When SrBi2O6 (P-31m, trigonal) (biaxially strained by +4.5% in the (10-10) plane) is calculated with PBEsol, the volume is 17 Å³/atom. Experiment gives unstrained SrBi2O6 (P-31m) a volume of 15.77 Å³/atom (diffraction). We ran PBEsol on La2Cu5Au (Amm2, orthorhombic) and found that its volume is 19 Å³/atom. When Mn4FeCo3 (Immm) is calculated with r2SCAN, the volume is 12 Å³/atom. When a random solid solution of SrZr0.625Sn0.375O3 (I4/mcm, tetragonal) is calculated with r2SCAN (remark: The cell didn't keep the structure that is given, since the atoms of one kind of site moved 0.33 Å together, so its values are those of a distorted form), the volume is 14 Å³/atom. We ran r2SCAN on cubic K2Sn2O3 and found that its volume is 21 Å³/atom. When K2Sn2O3 (R-3m) is measured, the volume is 21.28 Å³/atom (diffraction). We ran r2SCAN on Ti4Rh5Pt4 (I4/m, tetragonal) and found that its volume is 15 Å³/atom. We ran r2SCAN on LaY2Mg2 (I4/mmm, tetragonal) and found that its volume is 31 Å³/atom. When HgGa4P4Se (R3m, rhombohedral) is calculated with GAM, the volume is 23 Å³/atom. When potassium vanadium trioxide (Pbcm, orthorhombic) is calculated with r2SCAN+U+rVV10, the volume is 15 Å³/atom. Experimentally, KVO3 (Pbcm) has a volume of 15.87 Å³/atom (diffraction). When Mg11Zn4TiS16 (P1, triclinic) is calculated with r2SCAN, the volume is 22 Å³/atom. When CoCu4 (R-3m, rhombohedral) is calculated with PET-OMat-S (machine-learned potential), the volume is 12 Å³/atom. When TaFeB (Pnma) is calculated with r2SCAN, the volume is 11 Å³/atom.